Q: What does DFT (LDA) give for CSi3 in P3m1, #156?
A: The volume is 14 Å^3/atom.

Task: estimate the DFT-r2SCAN result for LiPtZn2 in Fm-3m.
Answer: density ρ 10.06 g/cm3, cohesive energy 3.14 eV atom⁻¹ and N(E_F) 0.29 per eV per atom

Task: estimate the DFT (LDA) result for AlMg3N3 in R3m, #160 (compare: mixture).
Answer: LDA equilibrium volume 11.47 Å^3/atom and LDA formation energy -1.137 eV atom⁻¹

Task: estimate the anisotropic Eliashberg theory in r2SCAN result for Zn3Pt4Ge5 in P-43m, #215.
Answer: anisotropic Migdal–Eliashberg critical temperature T_c calculated with r²SCAN 3.4 K

Task: estimate the r2SCAN+U result for stillwellite (CeSiBO5) in P3_1, #144.
Answer: shear modulus μ 74 GPa and Young's modulus E 191 GPa

Q: What does DFT-PBEsol give for rock-salt MgS in Fm-3m, #225 (+1% uniaxial deformation along [001])?
A: The density ρ is 2.678 g/cm3, the average nearest-neighbor distance is 2.585 Å, the shortest bond length from S to its first coordination sphere is 2.585 Å, the longest S bond length in the first coordination shell is 2.616 Å and the average transverse strain is -0.206 %.
In the lab, unstrained MgS (Fm-3m) shows a density of 2.66 g/cm³ (calculated from X-ray cell).

Q: What does vdW-DF-cx give for BiTe in P-3m1?
A: The density ρ is 8.23 g/cm3, the ΔE vs. competing phases is 7 meV/atom and the N(E_F) is 0.02 per eV per atom.
In experiments on it, the density is 8.23 g/cm³ (tsumoite).

Q: What does DFT-HSE06 give for delafossite RhCuO2 (biaxial ε_∥ = -0.8%, (0001) plane)?
A: The calculated electronic band gap is 2.3 eV.
When RhCuO2 (R-3m) is measured, the optical gap is 1.9 eV (roughly, at an unstated temperature, by diffuse reflectance, on a powder).

Task: estimate the DFT-PBEsol result for ordered Sn0.5Ge0.5 in F-43m, #216 (biaxially strained by +1.6% in the (001) plane, cell otherwise fixed).
Answer: calculated electronic band gap 0.0 eV

Task: estimate the DFT-HSE06 result for an ultrathin sheet of SnSSe.
Answer: calculated minimum direct band gap 1.893 eV

Task: estimate the DFT-PBEsol result for w-AlN (biaxial ε_∥ = +0.8%, (10-10) plane).
Answer: calculated electronic band gap 4.1 eV
As measured, unstrained AlN (P63mc) has a band gap of 6.02 eV (298 K, direct).

Task: estimate the r2SCAN+rVV10 result for AlCa3As3 in Pnma, #62.
Answer: ΔE_f -1.3 eV atom⁻¹

Task: estimate the DFT-r2SCAN result for Ni3CoMg4Si4 in Pm, #6.
Answer: density ρ 4.41 g/cm3, ΔE vs. competing phases 6 meV/atom, cohesive energy 4.09 eV atom⁻¹ and N(E_F) 0.30 per eV per atom

Q: What does DFT-HSE06 give for Sr3CaSn2 in P42/mcm?
A: The calculated lowest direct bandgap is 0.86 eV.

Task: estimate the DFT-PBEsol result for AsAlNP in Pmm2, #25.
Answer: lowest zone-centre optic mode frequency (negative when imaginary) -225.0 cm^-1

Q: What does MACE-MPA-0 (machine-learned potential) give for breithauptite (NiSb) in P6_3/mmc, #194?
A: The ΔE_f is -0.3 eV atom⁻¹.
Measurements on it find a formation enthalpy of -66.2 kJ/mol (NiAs type, 298 K).

Q: What does PET-OMat-S (machine-learned potential) give for MoHfC in P3m1, #156 (remark: without LO-TO splitting)?
A: The highest optical phonon frequency at Γ is 615 cm^-1.

Q: What does DFT-r2SCAN give for Tl2YNa in P4/mmm, #123?
A: The calculated electronic band gap is 0.0 eV.

Q: What does r2SCAN+U give for NiBaO2 in R-3m, #166?
A: The density ρ is 6.75 g/cm3 and the ΔE vs. competing phases is 308 meV/atom.

Task: estimate the DFT-HSE06 result for spinel Sc2MgSe4 in Fd-3m, #227.
Answer: calculated electronic band gap 2.0 eV
Experiment gives it an optical gap of 2.3 eV (a weak edge, below a stronger one near 2.8 eV, at 295 K, from a Tauc plot of absorption, on a powder).

Q: What does DFT-PBE give for Ta2WOs in Fm-3m?
A: The density ρ is 18.46 g/cm3, the ΔE vs. competing phases is -48 meV/atom, the cohesive energy is 8.56 eV atom⁻¹ and the N(E_F) is 0.25 per eV per atom.

Task: estimate the DFT-PBEsol result for HfMoN2 in P-6m2.
Answer: DOS within ~0.2 eV of E_F 0.612 states/eV per atom, Fermi velocity averaged over the Fermi surface 2.859 10⁵ m/s, VRH shear modulus G 133.4 GPa, modulus of elasticity (Hill average) 350.2 GPa, C11 503.2 GPa and C12 202.5 GPa

Q: What does DFT-r2SCAN give for Rb2PbCr2O8 in R-3m?
A: The density ρ is 4.85 g/cm3, the ΔE vs. competing phases is -7 meV/atom and the cohesive energy is 4.60 eV atom⁻¹.

Task: estimate the r2SCAN+D4 result for WUO6 in Amm2, #38.
Answer: calculated electronic band gap 2.0 eV

Task: estimate the DFT-PBE result for CdRbF3 in Pm-3m, #221 (biaxially strained by -2.25% in the (110) plane, cell otherwise fixed).
Answer: lowest zone-centre optic mode frequency (negative when imaginary) 59.39 cm^-1, ε_∞ (isotropic average) 2.407 and long-wavelength index of refraction (isotropic average) 1.552

Q: What does LDA (VWN) give for NiB in Cmcm (+3% biaxial strain in the (001) plane, other dimensions held)?
A: The DOS within ~0.2 eV of E_F is 0.315 states/eV per atom and the Fermi velocity averaged over the Fermi surface is 4.263 10⁵ m/s.

Q: What does DFT-PBE give for zinc-blende CdTe?
A: The volume is 36 Å^3/atom.
Experimentally, it has a volume of 34.01 Å³/atom (diffraction).

Task: estimate the DFT-r2SCAN result for CaAc2S4 in Pbam.
Answer: density ρ 5.30 g/cm3, ΔE vs. competing phases 67 meV/atom and cohesive energy 5.44 eV atom⁻¹

Q: What does DFT (LDA) give for In2CaS4 in P-3m1, #164?
A: The density ρ is 3.88 g/cm3.
Measurements on In2CaS4 (spinel, Fd-3m) find a density of 4.1 g/cm³.

Q: What does DFT-PBEsol give for galena (PbS) in Fm-3m, #225?
A: The volume is 26 Å^3/atom.
Measurements on it find a volume of 25.98 Å³/atom (200 K, diffraction).

Task: estimate the rev-vdW-DF2 result for D022 Al3Ta (pressure: 3 GPa).
Answer: volume 15 Å^3/atom
As measured, Al3Ta (I4/mmm) at ambient pressure has a volume of 15.75 Å³/atom (293 K, diffraction).

Q: What does DFT-PBE give for Ga4SiSe4 in I-4, #82?
A: The calculated lowest direct bandgap is 1.30 eV.